Simulation summary

According to r2SCAN+U, KAgFe$_{4}$O$_{8}$ (R3m) (remark: the magnetic order is undecided) has a maximum local magnetic moment of 3.97 Bohr magnetons, a magnetisation μ$_{0M}$ of 0.00 T and an energy by which FM order is favored over the best competing order of -37 meV per magnetic atom.

According to r2SCAN, averaged at 300 K, beta-AgAlO$_{2}$ has an avg. m$_{h}$* of 3.267 m0.

According to r2SCAN meta-GGA, KGd$_{2}$Cl$_{4}$F$_{3}$ (Cmmm) has a calculated energy gap of 3.73 eV.

According to rigid-ion Morse (force field), BaAl2SnO6 (R32) (at 7.5 GPa) has a mean atomic volume of 10.6 A^3/atom.

According to HSE06@PBE, ZrPtGe (F$\bar{4}$3m) (under an applied pressure of 3 GPa) has a calculated direct band gap of 2.476 eV.

At the DFT (PBEsol) level, L12 Ni$_{3}$Ge shows a Hill shear modulus of 98.51 GPa, an isotropic Young's modulus in the Voigt–Reuss–Hill (VRH) scheme of 256.8 GPa, a C11 of 313.9 GPa, a C12 of 169.2 GPa, a C44 of 121.2 GPa and a ν$_{H}$ of 0.303. Experiment gives it a C11 of 263 GPa (single crystal), a C12 of 143 GPa (L12) and a C44 of 103 GPa (L12).

According to r2SCAN+U, LuFe$_{4}$Hf$_{3}$O$_{12}$ (Pc) has a maximum local magnetic moment of 3.95 Bohr magnetons, a magnetisation μ$_{0M}$ of 0.00 T and an energy by which FM order is favored over the best competing order of -50 meV per magnetic atom.

According to r2SCAN meta-GGA, ZrN (P4/nmm) has a mass density of 7.65 g/cm3, a cohesive energy per atom of 6.26 eV/atom and a DOS at E$_{F}$ of 0.50 per eV per atom. Experimentally, ZrN (NaCl type, Fm-3m) has a density of 7.349 g/cm³ (X-ray density) and a cohesive energy of 7.52 eV per atom.

At the r2SCAN+rVV10 level, Cs$_{3}$SnF$_{5}$ (Pc) shows a total magnetic moment per atom of 0.00 μ_B/atom.

According to r2SCAN meta-GGA, Cs$_{4}$Au$_{2}$SbP (Amm2) has a mean atomic volume of 38.9 A^3/atom.

At the HSE06@PBE level, ordered Ge$_{1.5}$Si$_{1.5}$N$_{4}$ (Pm) shows a calculated direct band gap of 4.747 eV.

At the r2SCAN meta-GGA level, CeRu2P2 (#139) (remark: the magnetic order is undecided) shows a total magnetic moment per atom of 0.13 μ_B/atom.